Computed values

DFT-r2SCAN gives RbLu₂CuSeS₃ (Cmcm, no. 63) a main component V_zz of the EFG tensor at Se of 5.47 ×10²¹ V/m² and an electric field gradient asymmetry η at the selenium nucleus of 0.00.

DFT-r2SCAN predicts that RbSc(SeO₃)(SeO₄) (R3̄m, no. 166) has an energy separation between the two highest valence bands of 0.01 eV.

r²SCAN with HSE06 band edges gives ScAs/diamond(001) (remark: this method failed its lab check) an electron barrier height of 4.27 eV and a hole barrier height of 1.03 eV.

DFT-r2SCAN predicts that Chevrel phase HoMo₆Se₈ has a mean interband ε″ (800–2500 nm) of 3.8.

DFT-HSE06 gives MgTa₂N₄ (1 0 0) (Cmcm, no. 63) (outermost layer 0.5 N (out of MgTa₂N₄), subsurface MgTa₂N₃.₅ (out of MgTa₂N₄) and MgTa₂N₄, from the bulk band edges) a surface ionization potential (IP) of 6.7 eV.

DFT-PBEsol gives LaAuSb2 (P4/nmm) a lowest zone-centre optic mode frequency (negative when imaginary) of 38.66 cm⁻¹.

DFT-r2SCAN predicts that Fe₆AlSi (P4/mmm, no. 123) has a density of states at the Fermi level of 0.44 per eV per atom.

DFT (LDA) gives Ag₂PtF₆ (R3̄, no. 148) (remark: doubtful: it relaxed to a cell whose proportions differ from the given one's by over 8%) a lowest zone-centre optic mode frequency (negative when imaginary) of 56.27 cm⁻¹.

r²SCAN+rVV10 gives RbGaS₂ (C2/c, no. 15) an elastic tensor component C11 of 53.6 GPa, an elastic tensor component C12 of 27.2 GPa, an elastic tensor component C13 of 22.6 GPa, an elastic tensor component C22 of 53.5 GPa, an elastic tensor component C23 of 22.6 GPa and an elastic tensor component C33 of 59.3 GPa.

r²SCAN+rVV10 gives Ag₅SiTe₆ (C2/m, no. 12) a spectral position of the reflectivity minimum of 480 nm and a reflectance at the dip of 32 %.

WC+SOC gives Ti3Zn2Ga (P4/mmm) (-1.5% biaxial strain in the (001) plane) a density of states N(E) averaged over approximately E_F ± 0.2 eV of 0.973 states/eV per atom.

DFT-HSE06 gives ZrTaSi (I4/mmm, no. 139) (shear strain of +1.5% between the [001] and [100] directions) a lowest zone-centre optic mode frequency (negative when imaginary) of 138.1 cm⁻¹.

DFT-r2SCAN gives HfRu2RhIn2 (P4/mmm) a cell volume per atom of 17 Å³/atom.

DFT-r2SCAN predicts that Y₃Li₂Ag (P4/mmm, no. 123) has a ρ_ph(300 K) in the ab plane of 25.07 μΩ cm, a 300 K lattice-scattering resistivity along c of 40.90 μΩ cm, a λ_e-ph of 0.326 and an electron mean free path at 300 K of 5.638 nm.

Experimentally, LaAuCd (P-62m) has a volume of 24.74 Å³/atom (diffraction). DFT-r2SCAN predicts that LaAuCd (P-62m) has a cell volume per atom of 25 Å³/atom.

DFT-r2SCAN gives TaW₇ (Im3̄m, no. 229) a mean atoms-in-molecules (AIM) basin volume for Ta of 13.6 Å^3 and a mean atoms-in-molecules (AIM) basin volume for W of 16.4 Å^3.

HSE06+D3 gives Sc₄SeSTe₄ (Pm, no. 6) a cell volume per atom of 28 Å³/atom.

DFT-r2SCAN gives Ta₂AuAl₃ (P6₃/mmc, no. 194) a calculated fundamental gap including spin–orbit effects of 0.00 eV.

DFT-r2SCAN predicts that the neutral Bi vacancy (V_Bi) (7-fold site) in graţianite (MnBi₂S₄) (supercell size: 28 atoms) (remark: not the ground state) has a total magnetic moment per cell of 17 μ_B and a largest atomic spin magnetic moment of 4.427 μ_B.

r²SCAN + SOC gives hole-type charge carriers in InTaO₄ (indium tantalate) (Cmmm, no. 65) a Seebeck coefficient α for a doping density of 1e+18/cm³ at 300 K of 581 μV K⁻¹, a Seebeck coefficient α for a doping density of 1e+19/cm³ at 300 K of 384 μV K⁻¹, a Seebeck coefficient α for a doping density of 1e+20/cm³ at 300 K of 196 μV K⁻¹ and a Seebeck coefficient α for a doping density of 1e+21/cm³ at 300 K of 64 μV K⁻¹.

r²SCAN+rVV10 gives Cs₂NaAsBr₆ (1 1 0) (Fm3̄m, no. 225) an E_surf of 0.2 J/m2.

r²SCAN+rVV10 gives Rb₂NiPt₂S₄ (Fmmm, no. 69) a m*_DOS (electrons) of 1.8 m_e, a N_C (300 K) of 6.2e+19 cm^-3, a splitting between the lowest and second-lowest conduction bands of 0.83 eV, a hole eff. mass of 1.8 m_e, a m*_DOS,h of 1.6 m_e and a hole effective density of states (Nv) at 300 K of 5.3e+19 cm^-3.

DFT-PBEsol predicts that Mg3YTe4 (Cmmm) has a cell volume per atom of 27 Å³/atom.

DFT-r2SCAN predicts that the neutral O vacancy (V_O) in SnNbO₄ (Cm, no. 8) has a vacancy-induced Δμ_tot of 0.00 μ_B.

an optimally tuned hybrid with spin-orbit coupling gives Li₂MgHfO₄ (P2/c, no. 13) a calculated bandgap energy of 8.0 eV.

DFT-r2SCAN predicts that MgCdO₂ (Pmmn, no. 59) has an optical dielectric constant of 4.24, a lattice contribution to the permittivity ε_latt of 14.8, a refractive index (RI) of 2.06, an optical birefringence of 0.099, a sub-bandgap reflectance of 0.120 and an electronic contribution to the polarizability of 5.58 Å³ per formula unit.

DFT-r2SCAN gives MgSnTeO₆ (P321, no. 150) a Pugh's ratio B/G of 1.93, a v_l of 6.56 km/s, a transverse sound velocity of 3.63 km/s, an average sound velocity of 4.05 km/s, a characteristic Debye temperature Θ of 534 K and a minimum lattice contribution to the thermal conductivity of 1.5 W/mK.

a learned potential predicts that Ga₁₅Ge₅Sb₉S₇₁ glass (at.%) has a ρ_mass of 3.035 g/cm^3 and a total atomic number density of 38.225 atoms/nm³.

DFT-PBEsol predicts that Ti₂ZnIn (P4/mmm, no. 123) has a mass per unit volume of 6.89 g/cm^3, a formation energy with respect to competing phases of 2 meV atom⁻¹ and a D(E_F) of 1.00 per eV per atom.

r²SCAN+rVV10 predicts that monolayer phosphorene on IrO2(110) (remark: the sheet didn't stay whole) has a rigid work of separation of 2.29 J/m2, an out-of-plane spacing between the 2D layer and the electrode of 1.37 angstrom, a contact work function of 6.00 eV and a sheet-induced vacuum level shift of -1.62 eV.

r²SCAN+U gives Y₅W₂O₁₂ (C2/m, no. 12) a magnitude of m_s(W) with SOC of 0.18 μ_B and a net spin moment μ_S from a spin-orbit calculation of 0.98 μB per formula unit.

r²SCAN+rVV10 predicts that Ba₂Ag₂ThSe₅ (C2/m, no. 12) (at a temperature of 300 K) has a 50% thermal conductivity accumulation frequency at 100 nm grain size of 33 cm⁻¹ and a 90% thermal conductivity accumulation frequency at 100 nm grain size of 81 cm⁻¹.